Q: What does r2SCAN give for Y6C2S [C2/m, #12]?
A: The 11 component of the elastic stiffness tensor in Voigt notation is 90.4 GPa, the 12 component of the elastic stiffness tensor in Voigt notation is 37.6 GPa, the 13 component of the elastic stiffness tensor in Voigt notation is 53.4 GPa, the 22 component of the elastic stiffness tensor in Voigt notation is 143 GPa, the 23 component of the elastic stiffness tensor in Voigt notation is 32.7 GPa and the 33 component of the elastic stiffness tensor in Voigt notation is 106 GPa.

Q: What does HSE06 give for interstitial O in IrV3O9 [C2/c] (remark: further charges may be stable)?
A: The E(2-/-) - E_VBM is 0.56 eV and the E_CBM - E(2-/-) is 1.11 eV.

Task: estimate the WC result for Li2ZrF6 [P-31m].
Answer: cell volume per atom 11.2 Å³/atom
In experiments on it, the volume is 11.12 Å³/atom (diffraction).

Q: What does r2SCAN+U give for Ba2YCu2CoO7 [Pmmm, #47]?
A: The E_above_hull is 25 meV/atom and the density is 6.32 g/cc.

Task: estimate the HSE06 result for interstitial O in ScAlO3 perovskite [Pnma] (remark: further charges may be stable).
Answer: E(0/+) - E_VBM 0.84 eV, E_CBM - E(0/+) 5.74 eV, E(2-/0) - E_VBM 3.62 eV and E_CBM - E(2-/0) 2.95 eV

Q: What does r2SCAN give for TlNpTiO6 [P312]?
A: The enthalpy of formation is -2.53 eV atom⁻¹.

Q: What does PBEsol give for ordered AlGe0.5Si0.5 [Cm, #8]?
A: The softest optical mode frequency at q = 0 (negative if unstable) is 19.99 cm⁻¹.

Q: What does r2SCAN give for Fe7TaO12 [Cc, #9]?
A: The enthalpy of formation is -1.86 eV atom⁻¹.

Task: estimate the r2SCAN result for MgCr2O7 [P21, #4].
Answer: NN Cr–O separation 1.56 angstrom and NN Mg–O separation 2.00 angstrom

Q: What does r2SCAN give for ScPd4Zn3 [R-3m, #166]?
A: The average QTAIM atomic volume of Sc is 9.8 Å³, the average QTAIM atomic volume of Pd is 18.2 Å³ and the average QTAIM atomic volume of Zn is 12.0 Å³.

Q: What does r2SCAN give for ScGa2Al6 [C2/m, #12]?
A: The avg. Bader charge (Sc) is 1.34 e, the avg. Bader charge (Ga) is -0.93 e and the avg. Bader charge (Al) is 0.09 e.

Task: estimate the r2SCAN result for AgCrZrS4 [P2/m, #10].
Answer: T_N 63 K, mean-field estimate of the ordering temperature 113 K, Curie–Weiss temperature 46 K, magnon bandwidth W 37 meV, fastest spin-wave speed 4.8 km/s and lowest magnon velocity 2.6 km/s

Q: What does r2SCAN give for TiPt9Ga2 [P4/mmm]?
A: The enthalpy of formation is -0.64 eV atom⁻¹.

Q: What does r2SCAN+rVV10 give for Fm-3m MgO(100) on P63mc AlN(10-10)?
A: The separation work is 1.39 J/m^2, the d_min across the interface is 1.83 angstrom and the interface dipole barrier is -1.55 eV.

Q: What does r2SCAN with hybrid band edges give for the a-Sm0.9Al0.1O1.5–GaN interface (remark: a learned potential made the glass; this method failed a lab check: barrier for electrons; 4f levels left out)?
A: The electron barrier from GaN into Sm0.9Al0.1O1.5 is 1.343 eV.

Task: estimate the r2SCAN+rVV10 result for AgZnBi [C2/m, #12].
Answer: 46 component of the elastic stiffness tensor in Voigt notation 0.4 GPa

Q: What does r2SCAN give for CaMgAl [Imma, #74]?
A: The shear modulus is 32.5 GPa, the Young's modulus is 78.1 GPa, the Poisson's ratio ν is 0.20, the density is 2.08 g/cc, the K is 43.4 GPa and the A^U is 0.15.

Task: estimate the HSE06 with spin–orbit coupling result for hole transport in clinopyroxene MgGeO3.
Answer: maximum power factor per unit relaxation time (PF/τ) at 300 K 15 ×10¹⁰ W/(m K² s), maximum power factor per unit relaxation time (PF/τ) at 600 K 34 ×10¹⁰ W/(m K² s) and maximum power factor per unit relaxation time (PF/τ) at 900 K 40 ×10¹⁰ W/(m K² s)

Q: What does r2SCAN shifted to the HSE06 gap give for Mg2CoN2 [C2/m, #12]?
A: The refractive index in the long-wavelength limit is 2.69, the optical dielectric constant is 7.23, the n(589 nm) is 3.13, the static electronic birefringence is 0.399, the birefringence at a wavelength of 589 nm is 0.535 and the threshold energy for direct absorption of 1 per micrometer is 2.37 eV.

Task: estimate the HSE06 with spin–orbit coupling result for Al0.125Ga0.875Sb/AlSb on Al0.375Ga0.625Sb(001).
Answer: electron barrier from Al0.125Ga0.875Sb into AlSb 0.406 eV, hole barrier from Al0.125Ga0.875Sb into AlSb 0.406 eV, calculated band gap of Al0.125Ga0.875Sb 0.677 eV and calculated band gap of AlSb 1.489 eV

Q: What does r2SCAN+rVV10 give for Rb3SrCa2Cl9 [P-3m1, #164]?
A: The electron density-of-states effective mass is 0.44 m_e, the effective density of states in the conduction band at 300 K is 7.4e+18 per cm³, the energy difference between the first and second conduction bands is 0.71 eV, the hole effective mass is 2.5 m_e, the hole density-of-states effective mass is 8.9 m_e and the N_v at 300 K is 6.6e+20 per cm³.

Task: estimate the r2SCAN result for Lu15ScO24 [C2].
Answer: 11 component of the elastic stiffness tensor in Voigt notation 269 GPa, 12 component of the elastic stiffness tensor in Voigt notation 121 GPa, 13 component of the elastic stiffness tensor in Voigt notation 103 GPa, 22 component of the elastic stiffness tensor in Voigt notation 249 GPa, 23 component of the elastic stiffness tensor in Voigt notation 122 GPa and 33 component of the elastic stiffness tensor in Voigt notation 270 GPa

Task: estimate the r2SCAN+U result for Pb2MnPuO6 [C2/m, #12].
Answer: electron density-of-states effective mass 9.1 m_e, effective density of states in the conduction band at 300 K 6.9e+20 per cm³, energy separation to the next conduction band of the same spin 0.00 eV, hole effective mass 12 m_e, hole density-of-states effective mass 8.1 m_e and N_v at 300 K 5.8e+20 per cm³

Q: What does PBEsol give for CaLaIr [P3m1, #156] (on the lattice of SrLaIr)?
A: The softest optical mode frequency at q = 0 (negative if unstable) is 85.25 cm⁻¹.

Task: estimate the r2SCAN with HSE06 band edges result for O on S's site in Nd2Ti2O5S2 [I4/mmm] (in the growth that favours it most).
Answer: formation energy in the +1 charge state with the Fermi level at the valence band maximum 0.64 eV and formation energy in the 0 charge state with the Fermi level at the valence band maximum 0.66 eV

Q: What does PBEsol give for the (113) surface plane of TiFeAl [Cmcm, #63]?
A: The surface formation energy is 2.16 J/m^2.

Task: estimate the r2SCAN+rVV10 result for Fr2AgScBr6 [Fm-3m].
Answer: E_above_hull 0.0 meV/atom, density 5.44 g/cc and formation energy per atom including spin-orbit coupling -1.731 eV atom⁻¹

Task: estimate the r2SCAN+rVV10 with HSE06 band edges result for C2/m Ga2O3(100) on I-42d CdSnP2(100), fit 2.
Answer: hole barrier from Ga2O3 into CdSnP2 -3.11 eV and electron barrier from CdSnP2 into Ga2O3 -0.142 eV

Q: What does r2SCAN+rVV10 give for TbHoCl3 [C2/m]?
A: The electron density-of-states effective mass is 3.0 m_e, the effective density of states in the conduction band at 300 K is 1.3e+20 per cm³, the energy difference between the first and second conduction bands is 0.10 eV, the hole effective mass is 2.5 m_e, the hole density-of-states effective mass is 5.8 m_e and the N_v at 300 K is 3.5e+20 per cm³.

Task: estimate the r2SCAN result for La5Fe2 [C2/c, #15].
Answer: avg. Bader charge (La) 0.63 e and avg. Bader charge (Fe) -1.59 e

Task: estimate the r2SCAN+rVV10 result for glassy In–Sn–Zn–Zr–O (13.4 at.% In, 11.4 at.% Sn, 11.4 at.% Zn, 3.1 at.% Zr and 60.6 at.% O) (remark: a learned potential made the glass).
Answer: harmonic heat capacity at 100 K 0.177 J/(g K), harmonic heat capacity at 150 K 0.259 J/(g K), harmonic heat capacity at 200 K 0.321 J/(g K), harmonic heat capacity at 250 K 0.367 J/(g K), harmonic heat capacity at 300 K 0.399 J/(g K) and harmonic heat capacity at 400 K 0.439 J/(g K)

Q: What does r2SCAN give for Ca2OTe [P4/nmm, #129]?
A: The calculated SOC-corrected minimum direct gap is 2.11 eV.